Simulation summary

Compound & Symmetry & Case & Method & Result & experiment \\
\hline
Au$_{5}$AgGe & P4/mmm, #123 & - & DFT (r2SCAN) & interband ε2 (3 eV) 7.5; interband ε2 (5 eV) 4.5 & - \\
TaNb6Zn & Amm2 & - & DFT (r2SCAN) & states at the Fermi level per eV per atom of its element (Ta 5d) 1.10; states at the Fermi level per eV per atom of its element (Nb 4d) 1.03; states at the Fermi level per eV per atom of its element (Zn 3d) 0.038 & - \\
ZnCdMg$_{2}$Se$_{4}$ & Amm2, #38 & - & DFT-PBEsol & static permittivity 9 & - \\
beta-As$_{2}$Te$_{3}$ & R$\bar{3}$m, #166 & - & vdW-DF-cx & calculated band gap 0.0 eV & As2Te3 (amorphous): optical gap 0.83 eV (298 K, Tauc gap) \\
L12 Pd$_{3}$Ti & - & -3% uniaxial strain along [111] & MEAM (force field) & energy relative to the unstrained cell 8.578 meV/atom; uniaxial stress, positive in tension -6.120 GPa & - \\
AuLaSrGe & F$\bar{4}$3m, #216 & - & DFT (r2SCAN) & interband ε2 (0.5 eV) 107; interband ε2 (0.75 eV) 52; interband ε2 (1 eV) 25; interband ε2 (1.25 eV) 35; interband ε2 (1.5 eV) 24; interband ε2 (2 eV) 23 & - \\
zinc-blende AlAs & F$\bar{4}$3m, #216 & - & DFT (r2SCAN) & mean Bader charge (Al) 2.08 e; mean Bader charge (As) -2.08 e & - \\
rock-salt KH & - & Schottky disorder (per vacancy pair) & DFT (r2SCAN) & formation energy (far apart and fully charged) 1.90 eV & - \\
Cr$_{2}$SiO$_{4}$ & Fddd, #70 & - & hybrid DFT (HSE06) & calculated least direct gap 3.98 eV; density 4.17 g/cm³; energy above competing phases 49 meV/atom & - \\
Ba$_{2}$AsI & R$\bar{3}$m, #166 & - & r2SCAN+rVV10 & distance to the next valence band 0.00 eV & - \\
HfBa$_{2}$S$_{2}$Te$_{2}$ & I4/mmm, #139 & - & SevenNet-l3i5 (machine-learned potential) & elastic constant C44 9.79 GPa; Poisson's ratio (Hill average) 0.311; longitudinal speed of sound in a polycrystal 3.337 km/s; transverse speed of sound in a polycrystal 1.749 km/s; elastic Debye temperature 184.5 K & - \\
Al$_{2}$SbAs & P$\bar{4}$m2, #115 & $\mathrm{O_{Sb}}$ & r2SCAN+rVV10 with HSE06 band edges & unpaired electrons (charge +1) 0.00; unpaired electrons (charge 0) 1; unpaired electrons (charge -1) 0.00 & - \\
L12 Pt3Sn & Pm-3m & - & rev-vdW-DF2 & volume 17 Å³/atom & volume 16.00 Å³/atom (diffraction) \\
Sc2CoZnC & P4/mmm & - & DFT (r2SCAN) & field gradient Vzz (Sc) -7.20 ×10²¹ V/m²; field gradient's asymmetry (Sc) 0.38; quadrupole coupling size (Sc) 38.3 MHz; highest NQR line (Sc) 8.09 MHz; field gradient Vzz (Co) -7.01 ×10²¹ V/m²; field gradient's asymmetry (Co) 0.00 & - \\
MnRh$_{2}$Si & Fm$\bar{3}$m, #225 & - & r2SCAN+rVV10 & largest atomic moment 3.81 μB; magnetisation 1.12 T; size of the spin polarisation at Fermi level 88 %; lead of parallel spins over the best other order 97 meV per magnetic atom & - \\
LaFeO3 & Imma & - & r2SCAN+U & field gradient Vzz (La) -11.6 ×10²¹ V/m²; field gradient's asymmetry (La) 0.69; quadrupole coupling size (La) 57.6 MHz; highest NQR line (La) 11.7 MHz; field gradient Vzz (Fe) -1.02 ×10²¹ V/m²; field gradient's asymmetry (Fe) 0.20 & - \\